{"formula": "rhombohedral TlYTe2", "sg": "R-3m", "case": "lattice fixed to that of KYTe2", "xc": "DFT (r2SCAN)", "effective mass of electrons [m_e]": 0.62}
{"formula": "calcite-type FeBO3", "xc": "a learned potential, quasi-harmonic to first order, on a structure that the potential relaxed and DFT didn't", "direction-averaged linear CTE at 300 K (MLIP) [×10⁻⁶ K⁻¹]": 5.5, "MLIP-predicted mean CLTE, 300 K to 1000 K [×10⁻⁶ K⁻¹]": 7.0, "thermodynamic Grüneisen parameter at 300 K computed with a machine-learned interatomic potential": 1.09, "thermal pressure coefficient at 300 K from a machine-learning potential [MPa/K]": 3.13, "MLIP-predicted coefficient of thermal expansion αa at 300 K [×10⁻⁶ K⁻¹]": 2.8, "linear thermal expansion coefficient along the b axis at 300 K from a machine-learned potential [×10⁻⁶ K⁻¹]": 2.8, "lab value": "linear thermal expansion coefficient = 8 10⁻⁶/K (powder, 295 to 903 K, high-temperature X-ray diffraction)"}
{"formula": "orthorhombic Ba2ZnBi2", "sg": "Ibam", "xc": "DFT (PBEsol)", "magnetization M [μB/atom]": 0.00}
{"formula": "anticotunnite Li2O", "xc": "DFT (PBE)", "D_calc [g/cm³]": 2.10, "energy relative to competing phases [meV/atom]": 87, "cohesive energy per atom [eV atom⁻¹]": 3.87, "lab value": "Li2O (Fm-3m): density = 2013 kg/m³, or 2.013 g/cm³ (298 K), cohesive energy = 279.7 kcal/mol"}
{"formula": "monoclinic Ra2LaNbO6", "sg": "C2/m", "xc": "DFT (r2SCAN)", "D_calc [g/cm³]": 7.73, "energy relative to competing phases [meV/atom]": -31, "cohesive energy per atom [eV atom⁻¹]": 6.27}
{"formula": "trigonal CaMg2N2", "sg": "P-3m1", "xc": "B3LYP", "calculated minimum direct band gap [eV]": 3.892, "lab value": "band gap = 3.25 eV (powder, optical reflectance)"}
{"formula": "monoclinic KLuHf2O6", "sg": "C2/m", "xc": "r2SCAN+rVV10", "D_calc [g/cm³]": 6.91, "cohesive energy per atom [eV atom⁻¹]": 7.10}
{"formula": "LiIr3", "sg": "Imm2", "xc": "DFT (r2SCAN)", "ρph(300 K) along the most conductive axis [micro-ohm cm]": 9.07, "resistivity anisotropy ρ_max/ρ_min": 2.53, "phonon-limited resistivity at 77 K from the Ziman formula (r2SCAN) [micro-ohm cm]": 2.28, "phonon-limited (1/ρ)(dρ/dT) at T = 300 K from r2SCAN [% per K]": 0.358, "electron transport lifetime τtr at 300 K (Drude model, r2SCAN) [fs]": 8.8, "r2SCAN plasma frequency [eV]": 6.27}